Compound; Space group; System; Method; Remark; Result; expt.
amorphous 86.4HfO2-13.6Al2O3 (mol%); -; -; r2SCAN+rVV10; a learned potential made the glass; "phonon entropy at 300 K 2.27 k_B per atom; ZPE 72.4 meV per atom"; -
tetragonal TbCoSi3; I4mm; -; r2SCAN; -; "E_hull 0.0 meV per atom; Fermi-level density of states 0.29 per eV per atom; bare linear specific-heat coefficient γ_b 3.45 mJ/(mol K²); D_calc 6.48 g/cm³"; -
orthorhombic Hf3Zr6O; Cmc21; -; r2SCAN; -; "E_hull 27 meV per atom; cohesive energy 6.20 eV/atom; Fermi-level density of states 0.54 per eV per atom; bare linear specific-heat coefficient γ_b 12.7 mJ/(mol K²); D_calc 8.66 g/cm³; SOC-corrected formation energy -0.598 eV/atom"; -
orthorhombic La2Pt3Si5; Ibam; -; r2SCAN; -; "E_hull 0.0 meV per atom; cohesive energy 5.89 eV/atom; Fermi-level density of states 0.27 per eV per atom; bare linear specific-heat coefficient γ_b 6.3 mJ/(mol K²); D_calc 9.22 g/cm³; SOC-corrected formation energy -1.055 eV/atom"; -
hexagonal Mg2Cu3Zn; P63/mmc; -; r2SCAN, quasi-harmonic to first order, at constant pressure, with the electrons' part, if any; -; constant-pressure heat capacity C_p at 300 K computed with the r2SCAN functional 145.8 J/(mol K); -
CaMg2Sb2; P-3m1; at 4 GPa; PBEsol; -; "lowest ω_opt(Γ) (< 0 if imaginary) 85.73 cm-1; average linear thermal expansion coefficient at 300 K 10.04 ppm/°C; α_⊥c(300 K) 8.580 ppm/°C; α_c at 300 K 12.97 ppm/°C; Grüneisen coefficient at a temperature of 300 K 1.162; constant-pressure heat capacity at 300 K 118.00 J/(mol K)"; -
NaZr2AsTe2; R-3m; -; r2SCAN+rVV10; -; "E_hull 0.0 meV per atom; cohesive energy 4.77 eV/atom; Fermi-level density of states 0.30 per eV per atom; bare linear specific-heat coefficient γ_b 4.26 mJ/(mol K²); D_calc 5.95 g/cm³; SOC-corrected formation energy -1.236 eV/atom"; -
tetragonal PtCu3; I4/mmm; -; r2SCAN; -; "lowest ω_opt(Γ) (< 0 if imaginary) 92.77 cm-1; average linear thermal expansion coefficient at 300 K 12.21 ppm/°C; Grüneisen coefficient at a temperature of 300 K 2.195; constant-pressure heat capacity at 300 K 97.80 J/(mol K); entropy at 298.15 K 137.12 J/(mol K)"; -
SrRhIrO6; P312; -; r2SCAN; -; "vibrational entropy at 50 K 18.0 J/(mol K); vibrational entropy at 100 K 53.1 J/(mol K); vibrational entropy at 200 K 124.2 J/(mol K); vibrational entropy at 298 K 186.3 J/(mol K); vibrational entropy at 600 K 321.3 J/(mol K); vibrational entropy at 1000 K 431.1 J/(mol K)"; -
hexagonal Ca5La; P-62m; -; r2SCAN; -; "E_hull 33 meV per atom; cohesive energy 2.36 eV/atom; Fermi-level density of states 0.80 per eV per atom; bare linear specific-heat coefficient γ_b 11.34 mJ/(mol K²); D_calc 2.21 g/cm³"; -
La3Ga5SiO14; P3; -; r2SCAN; -; "C_V at 50 K 83 J/(mol K); C_V at 100 K 198 J/(mol K); C_V at 200 K 350 J/(mol K); C_V at 298 K 432 J/(mol K); C_V at 600 K 527 J/(mol K); C_V at 1000 K 557 J/(mol K)"; La3Ga5SiO14 (P321): heat capacity 457.9 J/(mol K) (single crystal, 300 K)
Ti3W2MoB4; Amm2; -; r2SCAN; -; "E_hull 41 meV per atom; cohesive energy 6.72 eV/atom; Fermi-level density of states 0.32 per eV per atom; bare linear specific-heat coefficient γ_b 7.5 mJ/(mol K²); D_calc 9.56 g/cm³; SOC-corrected formation energy -0.669 eV/atom"; -
cubic Ta6MnAl; Pm-3; -; r2SCAN; -; "E_hull 47 meV per atom; cohesive energy 6.92 eV/atom; Fermi-level density of states 0.71 per eV per atom; bare linear specific-heat coefficient γ_b 13.36 mJ/(mol K²); D_calc 14.15 g/cm³; SOC-corrected formation energy -0.105 eV/atom"; -
stannite Cu2HgSnSe4; I-42m; -; r2SCAN; -; "vibrational entropy at 50 K 62.4 J/(mol K); vibrational entropy at 100 K 144.0 J/(mol K); vibrational entropy at 200 K 260.0 J/(mol K); vibrational entropy at 298 K 335.2 J/(mol K); vibrational entropy at 600 K 472.0 J/(mol K); vibrational entropy at 1000 K 573.6 J/(mol K)"; -
tetragonal Ta5Ir4Pd; P4/mmm; -; r2SCAN; -; "E_hull 37 meV per atom; cohesive energy 7.82 eV/atom; Fermi-level density of states 0.69 per eV per atom; bare linear specific-heat coefficient γ_b 16.3 mJ/(mol K²); D_calc 18.6 g/cm³; SOC-corrected formation energy -0.580 eV/atom"; -
amorphous 62.6ZrO2-25.7TiO2-11.7Al2O3 (mol%); -; -; r2SCAN+rVV10; a learned potential made the glass; "phonon entropy at 300 K 2.08 k_B per atom; ZPE 74.1 meV per atom"; -
orthorhombic Y6Mg5Ag; Cmmm; -; r2SCAN; -; "E_hull 18 meV per atom; cohesive energy 3.14 eV/atom; Fermi-level density of states 1.04 per eV per atom; bare linear specific-heat coefficient γ_b 29.4 mJ/(mol K²); D_calc 3.90 g/cm³"; -
tetragonal Ni5Cu2Ga; I4/mmm; -; r2SCAN; -; "E_hull 29 meV per atom; cohesive energy 4.35 eV/atom; Fermi-level density of states 0.54 per eV per atom; bare linear specific-heat coefficient γ_b 10.24 mJ/(mol K²); D_calc 9.25 g/cm³"; -
tetragonal InGaS2; I4/mcm; -; PBEsol; -; entropy at 298.15 K 138.72 J/(mol K); -
monoclinic Tb2Cr2C3; C2/m; -; r2SCAN; -; "E_hull 0.0 meV per atom; Fermi-level density of states 0.43 per eV per atom; bare linear specific-heat coefficient γ_b 7.14 mJ/(mol K²); D_calc 8.01 g/cm³; net magnetisation without the 4f contribution 0.00 μB per formula unit"; -
Y6InGe2Se3; C2/m; -; r2SCAN+rVV10; -; "E_hull 95 meV per atom; cohesive energy 5.24 eV/atom; Fermi-level density of states 0.34 per eV per atom; bare linear specific-heat coefficient γ_b 9.6 mJ/(mol K²); D_calc 5.64 g/cm³"; -
tetragonal Ta5Ni4P4; I4/m; -; r2SCAN; -; "specific heat c at T = 300 K 0.234 kJ/(kg K); electronic specific heat C_el 4 J/(mol K)"; -
Ta4VW5; P4/mmm; -; PBEsol+DMFT; -; linear specific heat coefficient γ 19.16 mJ/(mol K²); -
orthorhombic HfVTc; Imma; -; PBEsol+DMFT at 600 K with a fixed double counting; -; "magnetic-ion contribution to the states at the poorer edge of the DMFT gap (0 if there is no gap or a wide band sets it) 0.00 %; electronic heat capacity coefficient by DMFT 4.71 mJ/(mol K²)"; -
hexagonal Sc3Mg3Pt2Au; P-62m; -; r2SCAN; -; "E_hull 28 meV per atom; cohesive energy 4.38 eV/atom; Fermi-level density of states 0.84 per eV per atom; bare linear specific-heat coefficient γ_b 17.91 mJ/(mol K²); D_calc 7.62 g/cm³; SOC-corrected formation energy -0.834 eV/atom"; -
tetragonal Mg3BN3; P4/mmm; at 5 GPa; PBEsol; -; "lowest ω_opt(Γ) (< 0 if imaginary) 143.3 cm-1; average linear thermal expansion coefficient at 300 K 9.551 ppm/°C; α_⊥c(300 K) 10.88 ppm/°C; α_c at 300 K 6.885 ppm/°C; Grüneisen coefficient at a temperature of 300 K 1.412; constant-pressure heat capacity at 300 K 122.99 J/(mol K)"; -
strontium sulfoapatite (Sr10(PO4)6S); -; -; r2SCAN; -; "vibrational entropy at 50 K 82 J/(mol K); vibrational entropy at 100 K 271 J/(mol K); vibrational entropy at 200 K 615 J/(mol K); vibrational entropy at 298 K 882 J/(mol K); vibrational entropy at 600 K 1460 J/(mol K); vibrational entropy at 1000 K 1943 J/(mol K)"; -
K2Ce2PuSe6; C2/m; -; r2SCAN+rVV10; -; "E_hull 38 meV per atom; cohesive energy 4.66 eV/atom; Fermi-level density of states 1.27 per eV per atom; bare linear specific-heat coefficient γ_b 33.0 mJ/(mol K²); D_calc 4.96 g/cm³; SOC-corrected formation energy -1.889 eV/atom"; -
orthorhombic PrTl2; Cmmm; -; r2SCAN, quasi-harmonic to first order, at constant pressure, with the electrons' part, if any; -; constant-pressure heat capacity C_p at 300 K computed with the r2SCAN functional 77.7 J/(mol K); -
triclinic Cr2MnIr9; P-1; -; r2SCAN; -; "E_hull 96 meV per atom; cohesive energy 6.35 eV/atom; Fermi-level density of states 0.77 per eV per atom; bare linear specific-heat coefficient γ_b 21.8 mJ/(mol K²); D_calc 18.79 g/cm³; SOC-corrected formation energy -0.158 eV/atom"; -
hexagonal MoVS2Se2; P-6m2; -; PBEsol+DMFT; -; linear specific heat coefficient γ 14.238 mJ/(mol K²); -
hexagonal Hf4AlC2Se; P-6m2; -; r2SCAN; -; "E_hull 24 meV per atom; cohesive energy 6.88 eV/atom; Fermi-level density of states 0.17 per eV per atom; bare linear specific-heat coefficient γ_b 3.20 mJ/(mol K²); D_calc 10.8 g/cm³; SOC-corrected formation energy -1.026 eV/atom"; -